Simulation summary

MgZn3Te4 (P-43m), +1.5% biaxial strain in the (110) plane
functional: GGA-PBEsol
calculated minimum direct energy gap: 1.149 eV
measured: unstrained MgZn3Te4 (alloy, F-43m): band gap 2.4 eV (UV-vis-NIR transmittance)

Ta2VRu3 intermetallic (Cmmm, #65)
functional: r²SCAN
Ta 5d orbital occupancy per atom: 3.8
occupied Ta 5d band center relative to the Fermi level: -3.22 eV
V 3d orbital occupancy per atom: 3.7
occupied V 3d band center relative to the Fermi level: -2.92 eV
Ru 4d orbital occupancy per atom: 7.3
occupied Ru 4d band center relative to the Fermi level: -3.39 eV